Calculated properties

Ba₃HgCd₅P₆ in P31m, No. 157 by r2SCAN+rVV10 => formation energy -0.71 eV per atom
SrGa2Al2 in I4/mmm, wavelength: 633, thickness: 10 by r2SCAN+rVV10, from the optical spectrum => Drude plasma energy ħω_p 4.37 eV
CsNiI3 in P63/mmc by r2SCAN+rVV10 => formation energy -0.89 eV per atom
Li₂ZrS₃ in Immm, No. 71 by r²SCAN (remark: without LO-TO splitting) => highest-frequency Γ mode without LO–TO splitting 325 cm^-1
magnesium difluoride in P4₂/m, No. 84 by PBE => crystallographic density Dx 1.97 g cm⁻³, formation energy with respect to competing phases 65 meV atom⁻¹, cohesion energy 4.73 eV per atom [experimental value: MgF2 (P42/mnm): density = 3.18 g/cm³ (Irtran 1), cohesive energy = 336.82 kcal/mol, or 4.8686 eV per atom (single crystal, atomization enthalpy at 298.15 K)]
OsSb2 in Pnnm, temperature: 300, grain: 50 by Boltzmann equation in r2SCAN => average κL at 300 K (BTE, r2SCAN) 25.48 W/m-K, lattice thermal conductivity κL at 300 K with 50 nm grains (r2SCAN) 10.5 W/m-K
GaAl2InN4 in I-42m by PET-MAD-S 1.6 (machine-learned potential) => formation energy -0.98 eV per atom
caesium tetrabromocadmate in P2₁/m, No. 11 by r2SCAN+rVV10 => net magnetic moment μ 0.00 μB/atom
c-boron nitride, (111) in-plane biaxial strain of +2%, no out-of-plane cell relaxation by GLLB-SC => electron effective mass m* 0.40 m₀
La₂RuI in R3̄m, No. 166 by r2SCAN+rVV10 => atomic volume 31.0 A^3/atom
CaZn₄Se₄S in Imm2, No. 44 by HSE06 => calculated band-gap energy 2.35 eV
HfVGaC in P6̄m2, No. 187 by PBEsol => 300 K nanowire resistivity for a square cross section 8 nm on a side 64.3 μΩ-cm
Co₆Zn in R3̄, No. 148, transition: Curie by PBE force theorem, Monte Carlo => TC from force-theorem Jij 1091 K
zinc-blende ZnO, (111)-plane biaxial strain: -3% by HSE06@PBE => calculated minimum vertical band gap 2.456 eV [experimental value: unstrained ZnO (zinc blende, F-43m): band gap = 3.27 eV]
orthorhombic silicon(IV) sulfide by GW (G0W0 from PBE) => calculated minimum vertical band gap 4.817 eV
WTaCSi in P3m1, No. 156 by WC => N(E) within ~0.2 eV of EF 0.600 states/eV per atom, mean magnitude of the group velocity on the Fermi surface 3.272 10⁵ m/s
CsCl-type ScCd by r²SCAN => atomic volume 21.8 A^3/atom
Ta₂WB₂ in P4/mbm, No. 127 by r²SCAN => formation energy -0.73 eV per atom
monoclinic hafnium(IV) oxide in P2₁/c, No. 14 by PBEsol => Debye temperature from elastic constants 471.1 K [experimental value: Debye temperature = 484 K (polycrystal, from elastic constants, from sonic-resonance elastic moduli)]
hafnium titanate in I4̄m2, No. 119 by PET-OMAD-S (machine-learned potential) => atomic volume 12.6 A^3/atom
YPd₂Al₃ in P6/mmm, No. 191 by r²SCAN => ω_max(Γ) without LO-TO splitting 459 cm^-1, minimum optical vibrational frequency 131 cm^-1, frequency ω for in-phase motion of yttrium and its periodic copies 136 cm^-1
orthorhombic perovskite scandium chromite by PBE => crystallographic density Dx 4.77 g cm⁻³, formation energy with respect to competing phases 39 meV atom⁻¹, cohesion energy 6.24 eV per atom
Ta₂VN₃ in P6̄m2, No. 187 by PET-OMat-S (machine-learned potential) => formation energy -1.16 eV per atom
aluminium nitride in R3̄m, No. 166, neutral vacancy on the N sublattice, 32-atom supercell at +0.8% equibiaxial strain parallel to (111), N-rich growth conditions by vdW-DF (remark: doubtful: the cell isn't fully relaxed) => E_f 6.85 eV
CdZnTe₂ in R3m, No. 160 by PW91 => calculated band-gap energy 0.76 eV
rock-salt SrS in Fm-3m, at 8 GPa by PBEsol => Voigt-Reuss-Hill Poisson ratio ν_VRH 0.288, isotropic aggregate VP 5.821 km/s, transverse acoustic velocity vT in polycrystalline form 3.176 km/s, Debye temperature from elastic constants 367.4 K
SrTc2Si2 in I4/mmm by r²SCAN => crystallographic density Dx 6.06 g cm⁻³, formation energy with respect to competing phases 52 meV atom⁻¹, cohesion energy 5.16 eV per atom, density of states at the Fermi level 0.51 per eV per atom
LiScMgPt in F4̄3m, No. 216 by linear response in PBEsol => dimensionless e-ph coupling constant 0.46
SmRh₃B₂ in P6/mmm, No. 191 by r²SCAN => crystallographic density Dx 10.01 g cm⁻³, formation energy with respect to competing phases 7 meV atom⁻¹, density of states at the Fermi level 0.38 per eV per atom
CsTlI2F4 in R-3m by r²SCAN => net magnetic moment μ 0.00 μB/atom
Al5PAs4 in R3m, neutral P vacancy, 40-atom cell by PBEsol => mean outward displacement of first-shell atoms from the defect site -0.177 Å, maximum host-atom displacement 0.552 Å
TaWAl6 in Cmmm by PET-OMat-S (machine-learned potential) => frequency of the lowest Γ-point optical mode (negative values denote imaginary frequencies) 76.08 cm^-1